Calculated properties

At the PBEsol+DMFT level, TiSe (P4/mmm) shows a Sommerfeld coefficient of 1.946 mJ/(mol K²).
At the r2SCAN level, V5Ta5Si6 (Amm2) shows an energy above hull (E_hull) of 12 meV per atom, a cohesive energy per atom of 6.35 eV/atom, an electronic density of states at the Fermi level N(EF) of 0.53 per eV per atom, a band-structure Sommerfeld coefficient γ_band of 20.0 mJ/(mol K²), a density of 9.63 g/cm^3 and a formation energy per atom including spin-orbit coupling of -0.656 eV/atom.
According to r2SCAN, V3La2Ge4 (P21/c) has an energy above hull (E_hull) of 104 meV per atom, a cohesive energy per atom of 4.71 eV/atom, an electronic density of states at the Fermi level N(EF) of 0.55 per eV per atom, a band-structure Sommerfeld coefficient γ_band of 11.70 mJ/(mol K²) and a density of 6.76 g/cm^3.
At the r²SCAN+rVV10 level, ZrCl (P-3m1) shows an energy above hull (E_hull) of 74 meV per atom, a cohesive energy per atom of 5.16 eV/atom, an electronic density of states at the Fermi level N(EF) of 0.40 per eV per atom, a band-structure Sommerfeld coefficient γ_band of 1.86 mJ/(mol K²) and a density of 4.75 g/cm^3.
According to r2SCAN, RhRu2HfB (P4/mmm) has an energy above hull (E_hull) of 25 meV per atom, a cohesive energy per atom of 6.75 eV/atom, an electronic density of states at the Fermi level N(EF) of 0.33 per eV per atom, a band-structure Sommerfeld coefficient γ_band of 3.85 mJ/(mol K²), a density of 12.01 g/cm^3 and a formation energy per atom including spin-orbit coupling of -0.630 eV/atom.
According to r2SCAN, LaAu4In (F-43m) has an energy above hull (E_hull) of 106 meV per atom, a cohesive energy per atom of 3.86 eV/atom, an electronic density of states at the Fermi level N(EF) of 0.14 per eV per atom, a band-structure Sommerfeld coefficient γ_band of 1.98 mJ/(mol K²), a density of 13.57 g/cm^3 and a formation energy per atom including spin-orbit coupling of -0.531 eV/atom.
According to PBEsol+DMFT, Cu3MoS4 (Ima2) has a Sommerfeld coefficient of 9.112 mJ/(mol K²).
According to r2SCAN, Ti3VRu2 (P4/mmm) has an energy above hull (E_hull) of 0.0 meV per atom, a cohesive energy per atom of 5.81 eV/atom, an electronic density of states at the Fermi level N(EF) of 0.57 per eV per atom, a band-structure Sommerfeld coefficient γ_band of 8.10 mJ/(mol K²) and a density of 7.38 g/cm^3.
At the r2SCAN level, AuAg2Cu (P4mm) shows an energy above hull (E_hull) of 50 meV per atom, a cohesive energy per atom of 3.27 eV/atom, an electronic density of states at the Fermi level N(EF) of 0.27 per eV per atom, a band-structure Sommerfeld coefficient γ_band of 2.52 mJ/(mol K²), a density of 12.44 g/cm^3 and a formation energy per atom including spin-orbit coupling of -0.007 eV/atom.
At the a learned potential, harmonic, on a structure that the potential relaxed and DFT didn't level, FeCa9O10 (C2/m) (element: Fe) shows an upper-to-lower edge frequency ratio of the lowest phonon band gap (machine-learning potential, 1 if no gap) of 1, an EZP (ML potential) of 56.0 meV per atom, a MLIP vibrational entropy S_vib at 298 K of 394 J/(mol K), a Fe phonon band center (MLIP) of 160 cm⁻¹ and a MLIP-predicted per-axis RMS thermal displacement of Fe atoms at 298 K of 0.084 Å.
At the r2SCAN level, L12 Al3Hf (Pm-3m) shows a phonon entropy at 50 K of 6.4 J/(mol K), a phonon entropy at 100 K of 26.4 J/(mol K), a phonon entropy at 200 K of 70.8 J/(mol K), a phonon entropy at 298 K of 104.4 J/(mol K), a phonon entropy at 600 K of 170.0 J/(mol K) and a phonon entropy at 1000 K of 220.4 J/(mol K).
At the r2SCAN level, Ag3F (P21/m) shows an energy above hull (E_hull) of 59 meV per atom, a cohesive energy per atom of 2.95 eV/atom, an electronic density of states at the Fermi level N(EF) of 0.17 per eV per atom, a band-structure Sommerfeld coefficient γ_band of 1.60 mJ/(mol K²) and a density of 9.19 g/cm^3.
At the r2SCAN level, Sn2Pd4Sr (I4/mcm) shows an energy above hull (E_hull) of 0.0 meV per atom, a cohesive energy per atom of 4.21 eV/atom, an electronic density of states at the Fermi level N(EF) of 0.38 per eV per atom, a band-structure Sommerfeld coefficient γ_band of 6.30 mJ/(mol K²), a density of 8.81 g/cm^3 and a formation energy per atom including spin-orbit coupling of -0.673 eV/atom.
At the r²SCAN+U level, U3MnRb2O11 (R-3c) shows a phonon entropy at 50 K of 39 J/(mol K), a phonon entropy at 100 K of 128 J/(mol K), a phonon entropy at 200 K of 292 J/(mol K), a phonon entropy at 298 K of 423 J/(mol K), a phonon entropy at 600 K of 688 J/(mol K) and a phonon entropy at 1000 K of 898 J/(mol K).
At the PBEsol+DMFT level, CoCu2Al3 (P-3m1) (on the lattice of PtCu2Al3) shows a Sommerfeld coefficient of 5.376 mJ/(mol K²).
At the PBEsol+DMFT level, a (10-10)-oriented In3RuY3Ge2 surface (P-62m) (film thickness 6.3 Å) shows a Sommerfeld coefficient of 12.420 mJ/(mol K²).
At the r2SCAN level, HoRhIn (P-62m) shows an energy above hull (E_hull) of 7 meV per atom, an electronic density of states at the Fermi level N(EF) of 0.58 per eV per atom, a band-structure Sommerfeld coefficient γ_band of 4.08 mJ/(mol K²) and a density of 10.2 g/cm^3.
According to r2SCAN, ZnTa4SiC2 (P-6m2) has an energy above hull (E_hull) of 120 meV per atom, a cohesive energy per atom of 7.14 eV/atom, an electronic density of states at the Fermi level N(EF) of 0.34 per eV per atom, a band-structure Sommerfeld coefficient γ_band of 6.40 mJ/(mol K²), a density of 12.47 g/cm^3 and a formation energy per atom including spin-orbit coupling of -0.493 eV/atom.
At the r2SCAN level, Zn2Ni4Ti3 (P-3m1) shows an energy above hull (E_hull) of 41 meV per atom, a cohesive energy per atom of 4.32 eV/atom, an electronic density of states at the Fermi level N(EF) of 0.70 per eV per atom, a band-structure Sommerfeld coefficient γ_band of 14.76 mJ/(mol K²) and a density of 7.38 g/cm^3.
According to r2SCAN, Ni9Co7 (Pm-3m) has an energy above hull (E_hull) of 141 meV per atom, a cohesive energy per atom of 4.57 eV/atom, an electronic density of states at the Fermi level N(EF) of 1.02 per eV per atom, a band-structure Sommerfeld coefficient γ_band of 38.4 mJ/(mol K²) and a density of 8.92 g/cm^3.
According to r2SCAN, ThAl2 (Fd-3m) has an energy above hull (E_hull) of 58 meV per atom, a cohesive energy per atom of 4.82 eV/atom, an electronic density of states at the Fermi level N(EF) of 0.88 per eV per atom, a band-structure Sommerfeld coefficient γ_band of 6.21 mJ/(mol K²), a density of 7.32 g/cm^3 and a formation energy per atom including spin-orbit coupling of -0.452 eV/atom. As measured, ThAl2 (P6/mmm) has a density of 6.822 g/cm³ (X-ray density) and a formation enthalpy of -140 kJ/mol (298 K, direct synthesis calorimetry).
At the r2SCAN level, AuPdSr2 (P21/m) shows an energy above hull (E_hull) of 0.0 meV per atom, a cohesive energy per atom of 3.51 eV/atom, an electronic density of states at the Fermi level N(EF) of 0.39 per eV per atom, a band-structure Sommerfeld coefficient γ_band of 3.68 mJ/(mol K²), a density of 7.00 g/cm^3 and a formation energy per atom including spin-orbit coupling of -0.732 eV/atom.
At the r2SCAN level, Rh6CaSiP3 (P-6m2) shows an energy above hull (E_hull) of 1 meV per atom, a cohesive energy per atom of 5.47 eV/atom, an electronic density of states at the Fermi level N(EF) of 0.45 per eV per atom, a band-structure Sommerfeld coefficient γ_band of 11.7 mJ/(mol K²) and a density of 8.31 g/cm^3.
At the r2SCAN level, Cu2InGaS4 (I-4) shows a CV,m at 50 K of 55.2 J/(mol K), a CV,m at 100 K of 108.0 J/(mol K), a CV,m at 200 K of 162.4 J/(mol K), a CV,m at 298 K of 180.8 J/(mol K), a CV,m at 600 K of 194.4 J/(mol K) and a CV,m at 1000 K of 197.6 J/(mol K).
At the r2SCAN level, In2ZnBa5 (Pbam) shows an energy above hull (E_hull) of 56 meV per atom, a cohesive energy per atom of 2.38 eV/atom, an electronic density of states at the Fermi level N(EF) of 0.56 per eV per atom, a band-structure Sommerfeld coefficient γ_band of 10.64 mJ/(mol K²) and a density of 4.89 g/cm^3.
According to r2SCAN, RuCuF7 (Imma) has a CV,m at 50 K of 46.8 J/(mol K), a CV,m at 100 K of 96.3 J/(mol K), a CV,m at 200 K of 153.9 J/(mol K), a CV,m at 298 K of 182.7 J/(mol K), a CV,m at 600 K of 211.5 J/(mol K) and a CV,m at 1000 K of 219.6 J/(mol K).
At the r2SCAN level, PaCe4O10 (I4/mmm) shows an energy above hull (E_hull) of 15 meV per atom, a cohesive energy per atom of 7.21 eV/atom, an electronic density of states at the Fermi level N(EF) of 0.60 per eV per atom, a band-structure Sommerfeld coefficient γ_band of 21.3 mJ/(mol K²), a density of 7.79 g/cm^3 and a formation energy per atom including spin-orbit coupling of -3.839 eV/atom.
According to r2SCAN, Pt2Y7Se2 (Imm2) has an energy above hull (E_hull) of 18 meV per atom, a cohesive energy per atom of 5.39 eV/atom, an electronic density of states at the Fermi level N(EF) of 0.72 per eV per atom, a band-structure Sommerfeld coefficient γ_band of 18.7 mJ/(mol K²), a density of 6.90 g/cm^3 and a formation energy per atom including spin-orbit coupling of -1.271 eV/atom.
At the PBEsol level, InAl4As3Bi2 (Imm2) shows a frequency of the lowest Γ-point optical mode (negative values denote imaginary frequencies) of 32.18 cm⁻¹, an isotropically averaged linear thermal expansion coefficient (TEC) at room temperature of 3.348 ×10⁻⁶ K⁻¹, a heat-capacity-weighted average of the mode Grüneisen parameters at room temperature of 0.400, a Cp at room temperature of 229.7 J/(mol K) and a third-law entropy at 298.15 K of 355.5 J/(mol K).
According to r2SCAN, Ir2NiLa4 (C2/m) has an energy above hull (E_hull) of 31 meV per atom, a cohesive energy per atom of 5.54 eV/atom, an electronic density of states at the Fermi level N(EF) of 0.81 per eV per atom, a band-structure Sommerfeld coefficient γ_band of 13.44 mJ/(mol K²), a density of 8.42 g/cm^3 and a formation energy per atom including spin-orbit coupling of -0.572 eV/atom.
According to r2SCAN, La4ZnGa3 (I4/mmm) has an energy above hull (E_hull) of 50 meV per atom, a cohesive energy per atom of 3.77 eV/atom, an electronic density of states at the Fermi level N(EF) of 0.87 per eV per atom, a band-structure Sommerfeld coefficient γ_band of 16.32 mJ/(mol K²) and a density of 6.42 g/cm^3.
According to r²SCAN+rVV10, amorphous S0.6As0.4 (remark: a learned potential made the glass) has a vibrational entropy at room temperature of 4.11 k_B per atom and a ZPE of 37.2 meV per atom.